Within PBEsol, B1 CaSe (pressurized to 6 GPa) is found to have a mean atomic volume of 22.9 Å³ per atom.
K2HBr (P4/mmm) was studied in PBE, where its mean atomic volume equals 33.0 Å³ per atom.
Ba5SrO2(CO4)2 (P21, No. 4) was studied in r2SCAN, where its mean atomic volume equals 15.7 Å³ per atom.
Ti4Be4Al (Immm, No. 71) was studied in r2SCAN, where its mean atomic volume equals 13.1 Å³ per atom.
Within PBEsol, fluorite-type TiH2 is found to have a mean atomic volume of 7.0 Å³ per atom. Measurements on TiH2 (Fm-3m) find a volume of 7.42 Å³/atom (diffraction).
Within r2SCAN+rVV10, AlSnTaO6 (P42nm, No. 102) is found to have a mean atomic volume of 10.8 Å³ per atom.
Within r2SCAN+rVV10, MnGeTe3 (R3m, No. 160) is found to have a mean atomic volume of 26.9 Å³ per atom.
ZrNb5Sn2 (P-4m2, No. 115) was studied in PBE, where its mean atomic volume equals 19.4 Å³ per atom.
Within PBEsol, VNbC2 (P-6m2) is found to have a mean atomic volume of 11.7 Å³ per atom.
Within r2SCAN, V2O5 (I213, No. 199) is found to have a mean atomic volume of 29.1 Å³ per atom. Experiment gives V2O5 (Pmmn) a volume of 12.91 Å³/atom (diffraction).
Within LDA, Al2PSb (P-4m2) (+2.4% uniaxial strain along [110]) is found to have a mean atomic volume of 24.1 Å³ per atom.
SrPbScOsO6 (Cm, No. 8) was studied in r2SCAN, where its mean atomic volume equals 12.9 Å³ per atom.
Within PBE, Tl5Hf2F13 (P2/m, No. 10) is found to have a mean atomic volume of 21.9 Å³ per atom.
KNi2F6 (Fm-3m) was studied in PBE+U, where its mean atomic volume equals 13.9 Å³ per atom.
Within LDA, Mg2SiGeO6 (R3, No. 146) is found to have a mean atomic volume of 9.0 Å³ per atom.
Tl2SiCl6 (Fm-3m) was studied in r2SCAN+rVV10, where its mean atomic volume equals 24.5 Å³ per atom.